First-principles data

Cs2KRhH6 [Fm-3m, #225]
functional: r²SCAN
energy above hull (E_hull): 6 meV/atom
atomization energy per atom: 2.56 eV/atom
D_calc: 3.97 g/cm3

Pd5Al [C2/m]
functional: PET-MAD-S 1.6 (machine-learned potential)
remark: without LO-TO splitting
highest optical phonon frequency at Γ: 235 cm^-1

ZrIr [Pnma]
functional: r²SCAN
minimum Zr–Ir interatomic distance: 2.64 Å

NaCa2GaCl6 [R3, #146]
functional: HSE06
theoretical VBM–CBM gap: 4.87 eV

Sr2ZrO4 [Pbam, #55], 300 K
functional: r²SCAN
phonon frequency at which cumulative κ_lat reaches 50% of the total: 69 cm^-1
phonon frequency at which cumulative κ_lat reaches 90% of the total: 203 cm^-1

Na4Li2SnO5 [I4mm, #107]
functional: r2SCAN shifted to the HSE06 gap
n∞: 1.71
ion-clamped dielectric constant: 2.91
RI at 589 nm: 1.74
birefringence Δn at long wavelengths: 0.031
birefringence value (Δn) at λ = 589 nm: 0.036
Abbe value: 30

La3Sc2Ga3O12 [Ia-3d]
functional: r²SCAN
shear modulus of elasticity: 75 GPa
Young's modulus (Y): 192 GPa

SrCu2O4 [I41/a, #88]
functional: r2SCAN with spin–orbit coupling
remark: The undoped crystal's own electrons and holes change the coefficient by 10 μV/K or more up to 10¹⁸ per cm³ at 600 K and up to 10¹⁹ at 900 K, and the second set's often at heavier doping and lower temperature too. Those values, of which some even have their sign reversed, hang on the gap, and on giving electrons and holes the same relaxation time. r2SCAN usually makes a gap too narrow. HSE06 gives these bands a gap of 2.30 eV; The holes are so heavy that they may hop rather than move in bands, which the calculation assumes
conductivity-to-relaxation-time ratio (undoped, a direction, 600 K): 0.00081 ×10¹⁸ per Ω m s
conductivity-to-relaxation-time ratio (undoped, a direction, 900 K): 0.028 ×10¹⁸ per Ω m s
σcc/τ at zero doping and T = 600 K: 0.00090 ×10¹⁸ per Ω m s
σcc/τ at zero doping and T = 900 K: 0.036 ×10¹⁸ per Ω m s

Mo3MnB4 [Pmm2]
functional: r²SCAN
D_calc: 8.07 g/cm3
energy above the convex hull of competing phases: 10 meV/atom
atomization energy per atom: 6.11 eV/atom
D(EF): 0.32 per eV per atom

CrTi2Se6 [C2/m]
functional: r2SCAN with spin–orbit coupling
spin magnetization: 0.15 T

LiVO2(TeO3) [P212121], O vacancy, site 4a at 0.18 0.68 0.08
functional: DD-RSH-CAM
remark: further charges may be stable
trap level Et − Ev (1+/2+): 1.68 eV
trap depth Ec − Et (1+/2+): 3.57 eV

AlPt2Si2 [C2/m, #12]
functional: HSE06
elastic Debye temperature θD: 314.1 K

Pb4PtS4Se [R-3m]
functional: r²SCAN
remark: doubtful
electronic DOS in a window of about ±0.2 eV centered on the Fermi energy: 0.412 states/eV per atom

HfTiInAl [P4mm, #99], Zr_{Hf} defect, 1 in every 8 substituted
functional: r2SCAN+D3(BJ)-ATM
electronic DOS in a window of about ±0.4 eV centered on the Fermi energy: 0.689 states/eV per atom

V2RuGa [Immm, #71]
functional: r²SCAN
zz component of the V electric-field-gradient tensor in its principal axis system: 1.40 ×10²¹ V/m²
electric field gradient asymmetry η at the vanadium nucleus: 0.84
magnitude of the V quadrupole coupling constant: 1.76 MHz
highest V NQR frequency: 0.349 MHz
zz component of the Ru electric-field-gradient tensor in its principal axis system: 8.04 ×10²¹ V/m²
electric field gradient asymmetry η at the ruthenium nucleus: 0.18

CdS [P63mc]
functional: HSE06
lattice thermal conductivity κa at 300 K (Boltzmann transport, HSE06 hybrid functional): 13.15 W/m·K
bb component of the lattice thermal conductivity tensor at 300 K (BTE with HSE06 force constants): 13.15 W/m·K
κL,c (300 K, BTE, HSE06): 11.19 W/m·K
κ-weighted median phonon MFP (HSE06, BTE, 300 K): 153.7 nm
directionally averaged lattice thermal conductivity κL of the isotopically pure crystal at 300 K from the HSE06 phonon BTE: 13.04 W/m·K
4ph share of the total scattering rate of heat-carrying phonons at 300 K (HSE06 phonon BTE): 26.6 %
experimental value: CdS (greenockite, P63mc): thermal conductivity 14 W/(m K) (in the basal plane); CdS (phase not stated): thermal conductivity 0.2 W/(cm K), or 20 W/(m K) (along c, 300 K, lattice part)

Sc6Os6Ge3SiB2 [P-6, #174]
functional: r²SCAN
total magnetic moment per atom: 0.00 Bohr magnetons per atom

V2FeNi6 [C2/m, #12]
functional: r²SCAN
mean V Bader volume: 9.3 Å3
mean Fe Bader volume: 11.1 Å3
mean Ni Bader volume: 11.6 Å3

Ba2La4SO7 [R3m, #160], +1.5% (0001) biaxial strain
functional: PET-OMAD-S+D3(BJ) (machine-learned potential)
lowest q = 0 optical phonon frequency ν_opt (minus sign if imaginary): -48.90 cm^-1

ScCu2Zn [P63/mmc, #194]
functional: r²SCAN
zz component of the Sc electric-field-gradient tensor in its principal axis system: -1.82 ×10²¹ V/m²
electric field gradient asymmetry η at the scandium nucleus: 0.00
magnitude of the Sc quadrupole coupling constant: 9.66 MHz
highest Sc NQR frequency: 2.07 MHz
zz component of the Cu electric-field-gradient tensor in its principal axis system: -0.50 ×10²¹ V/m²
electric field gradient asymmetry η at the copper nucleus: 0.00

Sn2TeAt2 [R-3m, #166]
functional: r2SCAN+rVV10
electron effective mass for density of states calculations: 0.20 mₑ
300 K effective density of conduction-band states NC: 2.2e+18 cm⁻³
energy distance from the lowest conduction band to the next: 0.53 eV
hole effective mass: 0.22 mₑ
valence-band density-of-states effective mass: 0.21 mₑ
NV (300 K): 2.4e+18 cm⁻³

ordered Si0.5Ge0.5O2 [Pnc2, #30]
functional: PBEsol
lowest q = 0 optical phonon frequency ν_opt (minus sign if imaginary): 231.8 cm^-1
⟨ε∞⟩: 4.014
static refractive index n(0) averaged over directions: 2.003

a-Al0.7Si0.14Hf0.09La0.07O1.256N0.239
functional: r2SCAN+rVV10
remark: a learned potential made the glass
average Al Born effective charge Z*: 2.76 e
average Hf Born effective charge Z*: 4.44 e
average La Born effective charge Z*: 4.00 e
average N Born effective charge Z*: -2.27 e
average O Born effective charge Z*: -1.99 e
average Si Born effective charge Z*: 3.16 e

Cu2HgGeSe3S [Cm]
functional: r²SCAN
average self-force constant of Cu: 61 N/m
average self-force constant of Hg: 63 N/m
average self-force constant of Ge: 190 N/m
average self-force constant of Se: 128 N/m
average self-force constant of S: 137 N/m

Y8RhZn2 [C2/m, #12]
functional: r²SCAN
B0: 53 GPa

AuGaTeS [Cc, #9], temperature: 600, carriers: electrons, doping: 19
functional: AMSET, without screening, in r2SCAN with spin-orbit coupling
AMSET-calculated electron mobility μe at 600 K: 56 cm²/Vs
AMSET-predicted Seebeck coefficient α at 600 K for 10¹⁹ cm⁻³ electron doping: -337 uV/K
AMSET-calculated power factor (PF) at 600 K, maximised over electron concentration: 19.4 μW/(cm K²)

U2CuNiP4 [P-4m2], 1 + 1 superlattice
functional: PBEsol+SOC
electronic DOS in a window of about ±0.4 eV centered on the Fermi energy: 1.258 states/eV per atom
max. atomic spin moment ms: 1.222 μB
max. abs. orbital moment on a single atom: 1.492 μB

La3Al3Si2 [Cmcm, #63]
functional: r²SCAN
La 5d projected DOS at the Fermi level (states/eV per La atom): 0.96
La 4f projected DOS at the Fermi level (states/eV per La atom): 0.091
Al 3p projected DOS at the Fermi level (states/eV per Al atom): 0.30
Si 3p projected DOS at the Fermi level (states/eV per Si atom): 0.18

La2AuGe3 [P-6m2], spin-orbit: if heavy
functional: Eliashberg theory (on r2SCAN's linear response, with PBEsol's spin-orbit correction)
superconducting transition temperature from isotropic Eliashberg theory: 4.4 K
anisotropic Eliashberg Tc with the r2SCAN functional (incl. SOC correction, if any): 5.0 K
electron-phonon coupling strength: 0.83
α²F-weighted log-average phonon energy from r2SCAN, including any correction for SOC: 9.8 meV
electronic heat capacity coefficient calculated with r2SCAN, after any correction for spin-orbit interaction: 10.73 mJ/(mol K²)
clean-limit London penetration depth (r2SCAN, with any spin-orbit correction): 75 nm

CaNbVO6 [P-31c, #163]
functional: r2SCAN shifted to the HSE06 gap
refractive index at 589 nm (E ⊥ c): 2.47
n (E ∥ c, λ = 589 nm): 2.19

Tb4GaSbS9 [Aea2, #41]
functional: LDA
V/N: 20.6 Å^3/atom
experimental value: volume 21.94 Å³/atom (293 K, diffraction)

C4H10K2O12P4Zn2 [P-1]
functional: r2SCAN+rVV10 shifted to the HSE06 gap
n∞: 1.61
ion-clamped dielectric constant: 2.58
RI at 589 nm: 1.62
birefringence Δn at long wavelengths: 0.028
birefringence value (Δn) at λ = 589 nm: 0.029
Abbe value: 70